| crystal | space group | method | remark | energy of formation [eV/atom] | observed |
|---|---|---|---|---|---|
| CoGa2O4 | Imma | revPBE+D3 | D3 may have made this false | -1.46 | - |
| As2 Ca1 Mg1 Sn1 | Cmc2₁ | r2SCAN+rVV10 | - | -0.79 | - |
| Hf2 Nb1 Pd9 | P4/mmm | r²SCAN | - | -0.67 | - |
| B11 TiAu | P4/nmm | LDA | - | -0.50 | - |
| ordered Sr₀.₆₂₅Ca₀.₃₇₅ | Cmmm | r²SCAN | - | 0.02 | - |
| At3 Ba6 Bi2 Sb1 | C2/m | r2SCAN+rVV10 | - | -1.52 | - |
| Hf1 Pt2 S3 Se3 | P3m1 | SCAN+rVV10 | - | -0.85 | - |
| ordered Ta₂Ga₀.₅Al₀.₅C | P6̄m2 | r²SCAN | - | -0.61 | - |
| Li3NbO3 | C2/m | r²SCAN | - | -2.10 | - |
| PdPt2As | Cmcm | r²SCAN | - | -0.22 | - |
| Ga1 Pd3 Y3 | C2/m | r²SCAN | - | -0.89 | - |
| Ce1 K3 S8 U3 | R3̄m | r2SCAN+rVV10 | - | -1.87 | - |
| CaAgGaAl2 | I4mm | GGA-PBEsol | - | -0.38 | - |
| Ge1 Li5 S2 | P3̄m1 | r2SCANh | - | -1.20 | - |
| Ba3S2Se | P-3m1 | PET-OMAD-S (machine-learned potential) | - | -2.08 | - |
| C₇H₁₇Cl₃NOTa | P1̄ | r2SCAN+rVV10 | - | -0.48 | - |
| Ag3 Al2 K1 | Cmcm | r²SCAN | - | -0.11 | - |
| Cs2MgI4 | I4/mmm | HSE | - | -1.54 | - |
| Ca2Ir4SnGe3 | P-4m2 | r²SCAN | - | -0.64 | - |
| Bi5 Ga3 | C2/m | r2SCAN+rVV10 | - | 0.02 | - |
| Au1 Cu2 Pt1 | Pmmm | r²SCAN | - | -0.13 | - |
| Ba2 S6 Se1 Sn1 | Pmn2₁ | GGA-PBEsol | - | -0.98 | - |
| In1 Rh6 Zn5 | Immm | r²SCAN | - | -0.46 | - |
| germanium diselenide | P4₂/nmc | rev-vdW-DF2 | - | -0.19 | GeSe2 (P21/c): formation enthalpy = -102 kJ/mol (by combustion calorimetry in fluorine) |